Simulation summary

Compound  Symmetry  Case  experiment  Theory  Atomic volume [Å^3/atom]
AmI$_{5}$  Cm  -  -  r²SCAN+rVV10  43
Ca$_{2}$Mg$_{3}$Pd$_{2}$  C2/m  ε$_{biax}$ = +2% in the (001) plane  -  HSE06  24
Mg$_{2}$ZnBN$_{3}$  P6$_{3}$/mmc  -  -  PET-OMAD-S (machine-learned potential)  12
ytterbium tribromide  R$\bar{3}$  -  -  r²SCAN+rVV10  33
ScSF  P4/nmm  -  -  HSE06  14
La$_{4}$IrSe$_{3}$  Cmmm  -  -  r²SCAN+rVV10  28
PbMnPa2O8  Cmmm  -  -  r2SCAN  15
SrCd6ZnAg3  Amm2  at 4 GPa  -  PBEsol  20
C4HClN2S2  P21/c  at 0.5 GPa  C4HClN2S2 (P21/c) at ambient pressure: volume = 16.40 Å³/atom (100 K, diffraction)  LDA  14
Bi$_{2}$Cu(SeO$_{3}$)$_{4}$  P2$_{1}$/c  -  -  r2SCAN  16
B$_{3}$AlN$_{4}$  Amm2  -  -  PET-OMat-S (machine-learned potential)  7
BaSrSnS$_{4}$  I4mm  -  -  HSE06  27